Simulation summary

[LDA] Br3 Zr1 in No. 193 (remark: doubtful): electronic DOS in a window of about ±0.2 eV centered on the Fermi energy = 0.425 states/eV per atom
[r2SCAN] Ag1 Al2 Cu1 in No. 25: electronic DOS in a window of about ±0.2 eV centered on the Fermi energy = 0.223 states/eV per atom, avg. Fermi velocity v_F = 8.793 10⁵ m/s, orientationally averaged unscreened plasma frequency = 6.100 eV, direction-averaged ρλ = 14.04 10⁻¹⁶ Ω m²
[PBE] Ca1 Sb2 Zn2 in No. 164, biaxial ε_∥ = -1.5%, (0001) plane: electronic DOS in a window of about ±0.2 eV centered on the Fermi energy = 0.027 states/eV per atom
[PBEsol] Ag1 In1 in No. 156 (remark: doubtful): electronic DOS in a window of about ±0.2 eV centered on the Fermi energy = 0.322 states/eV per atom, avg. Fermi velocity v_F = 10.19 10⁵ m/s
[r2SCAN] C1 Mg1 Ni3 in No. 221, at a pressure of 12 GPa: electronic DOS in a window of about ±0.2 eV centered on the Fermi energy = 0.815 states/eV per atom, orientationally averaged unscreened plasma frequency = 3.618 eV, direction-averaged ρλ = 10.43 10⁻¹⁶ Ω m²; vs experimental value: C1 Mg1 Ni3 (Pm-3m) at ambient pressure: plasma energy = 2.11 eV (polycrystal, 300 K, Drude-Lorentz fit to infrared conductivity)
[PBEsol] Ir1 Ru1 in No. 123, in the NbIr lattice: electronic DOS in a window of about ±0.2 eV centered on the Fermi energy = 1.141 states/eV per atom, polycrystalline shear modulus in the Voigt-Reuss-Hill approximation = 157.6 GPa, E_VRH = 365.8 GPa, elastic modulus C11 = 369.0 GPa, elastic modulus C12 = 44.17 GPa, elastic modulus C13 = 103.0 GPa
[PBE] Ni2In-type Mg2Sn: electronic DOS in a window of about ±0.2 eV centered on the Fermi energy = 0.357 states/eV per atom
[LDA] L12 LuAl3 in No. 221: electronic DOS in a window of about ±0.2 eV centered on the Fermi energy = 0.301 states/eV per atom, avg. Fermi velocity v_F = 8.117 10⁵ m/s, orientationally averaged unscreened plasma frequency = 6.117 eV, direction-averaged ρλ = 12.69 10⁻¹⁶ Ω m²
[PBE] Cu1 La2 Ni1 Sb4 in No. 115: electronic DOS in a window of about ±0.2 eV centered on the Fermi energy = 0.421 states/eV per atom
[PBEsol] Pd in Fm-3m: electronic DOS in a window of about ±0.2 eV centered on the Fermi energy = 2.138 states/eV per atom, avg. Fermi velocity v_F = 2.963 10⁵ m/s, polycrystalline shear modulus in the Voigt-Reuss-Hill approximation = 52.65 GPa, E_VRH = 145.5 GPa, elastic modulus C11 = 245.1 GPa, elastic modulus C12 = 185.0 GPa; vs experimental value: shear modulus = 43.5 GPa (fcc), Young's modulus = 123 GPa (polycrystal, 293 K), C11 = 234.1 GPa (fcc, 0 K), C12 = 177.1 GPa (single crystal, 293 K, ultrasonic)
[PBEsol] antifluorite Be2B: electronic DOS in a window of about ±0.2 eV centered on the Fermi energy = 0.247 states/eV per atom, avg. Fermi velocity v_F = 9.641 10⁵ m/s, polycrystalline shear modulus in the Voigt-Reuss-Hill approximation = 114.3 GPa, E_VRH = 273.0 GPa, elastic modulus C11 = 270.2 GPa, elastic modulus C12 = 88.18 GPa; vs experimental value: shear modulus = 123 GPa (ceramic, ultrasonic velocity)
[PBE] α-Mg: electronic DOS in a window of about ±0.2 eV centered on the Fermi energy = 0.380 states/eV per atom
[LDA] HfNbSe4 in P2/m, sheet, 2 layers: electronic DOS in a window of about ±0.2 eV centered on the Fermi energy = 0.422 states/eV per atom
[r2SCAN] C2 N1 Ru1 Ti2 in No. 164, in the HfTi2C2N lattice: electronic DOS in a window of about ±0.2 eV centered on the Fermi energy = 0.798 states/eV per atom
[PBEsol] (10-10) Mn1 Sb1 surface in No. 194, 3.4 Å thick: electronic DOS in a window of about ±0.2 eV centered on the Fermi energy = 0.443 states/eV per atom, DOS spin polarization near E_F = -46.90 %, max. atomic spin moment m_s = 3.356 μ_B
[PBEsol] W in No. 191: electronic DOS in a window of about ±0.2 eV centered on the Fermi energy = 1.279 states/eV per atom, avg. Fermi velocity v_F = 3.796 10⁵ m/s, orientationally averaged unscreened plasma frequency = 6.712 eV, unscreened plasma energy in the basal plane = 5.552 eV, ω_p ∥ c = 8.573 eV, direction-averaged ρλ = 5.420 10⁻¹⁶ Ω m²; vs experimental value: W (Im-3m): plasma energy = 6.41 eV (Drude fit by eye to infrared optical constants), plasma energy = 7 eV (infrared surface-wave interferometry), product of resistivity and mean free path = 10.1 10⁻¹⁶ Ω m² (film, by Fuchs' model, Fuchs-Sondheimer fit of resistivity against thickness)